Simulation summary

Task: estimate the G0W0+BSE result for CIN (space group Pmmn).
Answer: lowest direct exciton binding energy 1.896 eV and RI at 589 nm (incl. excitons) 1.760

Q: What does HSE06+BSE give for orthorhombic HgO?
A: The lowest direct exciton binding energy is 0.383 eV.

Q: What does HSE06+BSE give for COS (space group R3m) (+2% isotropic strain within the (10-10) plane)?
A: The lowest direct exciton binding energy is 4.297 eV and the lowest bright exciton energy is 4.851 eV.

Task: estimate the G0W0+BSE result for Al2SeSCl2 (space group Pm) (+1.2% uniaxial strain parallel to [010]).
Answer: lowest direct exciton binding energy 0.552 eV, reflectivity at 589 nm 10.99 % and index of refraction at 589 nm 1.992

Q: What does HSE06+BSE give for Sr6MoW3O18 (space group R3)?
A: The lowest direct exciton binding energy is 1.797 eV, the lowest bright exciton energy is 3.866 eV and the RI at 589 nm (incl. excitons) is 2.067.

Task: estimate the HSE06+BSE result for SnO2 (space group P6322).
Answer: lowest direct exciton binding energy 1.141 eV, lowest bright exciton energy 3.216 eV and RI at 589 nm (incl. excitons) 1.809
In experiments on SnO2 (P42/mnm), the exciton binding is 0.03 eV (from the exciton spectra) and the refractive index is 2 (at 589 nm).

Task: estimate the HSE06+BSE result for RbYSeTe (space group R3m).
Answer: lowest direct exciton binding energy 0.497 eV and lowest bright exciton energy 2.570 eV

Q: What does HSE06+BSE give for Ge2H12B2N2 (space group P21/c)?
A: The lowest direct exciton binding energy is 0.932 eV and the RI at 589 nm (incl. excitons) is 1.944.

Task: estimate the HSE06+BSE result for C14H12N2O4 (space group P-1).
Answer: lowest direct exciton binding energy 2.719 eV and lowest bright exciton energy 3.414 eV

Task: estimate the HSE06+BSE result for Al2ZrO5 (space group Cmcm).
Answer: lowest direct exciton binding energy 1.105 eV, lowest bright exciton energy 5.628 eV and RI at 589 nm (incl. excitons) 1.944

Q: What does HSE06+BSE give for Rb2MgH4 (space group I4/mmm)?
A: The lowest direct exciton binding energy is 0.734 eV, the lowest bright exciton energy is 4.027 eV and the RI at 589 nm (incl. excitons) is 2.026.

Q: What does G0W0+BSE give for CsZn2BO3Cl2 (space group R32) (-0.5% isotropic strain within the (0001) plane)?
A: The lowest direct exciton binding energy is 1.084 eV, the lowest bright exciton energy is 6.189 eV and the RI at 589 nm (incl. excitons) is 1.601.

Q: What does HSE06+BSE give for ordered SiTe0.5S1.5 (space group C2)?
A: The lowest direct exciton binding energy is 0.353 eV and the RI at 589 nm (incl. excitons) is 2.649.

Task: estimate the HSE06+BSE result for HfTi2O6 (space group P-31m).
Answer: lowest direct exciton binding energy 0.634 eV, lowest bright exciton energy 4.033 eV and RI at 589 nm (incl. excitons) 2.461

Task: estimate the HSE06+BSE result for BaTiTa2O8 (space group P-3m1) (fixed BaTiV2O8 cell).
Answer: lowest direct exciton binding energy 0.885 eV and RI at 589 nm (incl. excitons) 2.085

Q: What does HSE06+BSE give for Sr2SI2 (space group P-3m1)?
A: The lowest direct exciton binding energy is 0.496 eV, the lowest bright exciton energy is 3.894 eV, the photon energy at which the absorption coefficient reaches 10 μm⁻¹ is 3.764 eV, the reflectivity at 589 nm is 14.96 % and the index of refraction at 589 nm is 2.261.

Q: What does HSE06+BSE give for scheelite SrWO4 (space group I41/a) (-1.5% uniaxial strain along [110])?
A: The lowest direct exciton binding energy is 1.824 eV, the lowest bright exciton energy is 4.599 eV and the RI at 589 nm (incl. excitons) is 1.941.
When unstrained SrWO4 (scheelite, I41/a) is measured, the refractive index is 1.9267 (single crystal, at 435.8 nm, in the basal plane, minimum deviation prism).

Q: What does HSE06+BSE give for Ba2MgS2Br2 (space group I4/mmm) (+2% isotropic strain within the (100) plane)?
A: The lowest direct exciton binding energy is 0.511 eV and the RI at 589 nm (incl. excitons) is 2.169.

Task: estimate the HSE06+BSE result for C2H12Ga2N2 (space group P21/c).
Answer: lowest direct exciton binding energy 1.295 eV, lowest bright exciton energy 4.915 eV and RI at 589 nm (incl. excitons) 1.836

Q: What does HSE06+BSE give for a (0 1 0) slab of In2AlSb3 (space group Imm2) (film 6.8 angstroms in thickness)?
A: The lowest direct exciton binding energy is 0.506 eV and the lowest bright exciton energy is 0.883 eV.

Task: estimate the G0W0+BSE result for 2H-YCuO2 (-1.5% isotropic strain within the (0001) plane).
Answer: lowest direct exciton binding energy 0.821 eV, reflectivity at 589 nm 18.56 % and index of refraction at 589 nm 2.514

Task: estimate the HSE06+BSE result for cubic double perovskite Sr2AlTaO6 ((110) plane strained biaxially by +1.5%, remaining dimensions unchanged).
Answer: lowest direct exciton binding energy 0.716 eV, reflectivity at 589 nm 13.88 % and index of refraction at 589 nm 2.187

Task: estimate the HSE06+BSE result for RbLiGeF6 (space group P312).
Answer: lowest direct exciton binding energy 3.211 eV, lowest bright exciton energy 6.391 eV, photon energy at which the absorption coefficient reaches 10 μm⁻¹ 6.195 eV, reflectivity at 589 nm 3.282 % and index of refraction at 589 nm 1.442

Q: What does HSE06+BSE give for SrAl2S4 (space group I422)?
A: The lowest direct exciton binding energy is 0.343 eV and the RI at 589 nm (incl. excitons) is 2.328.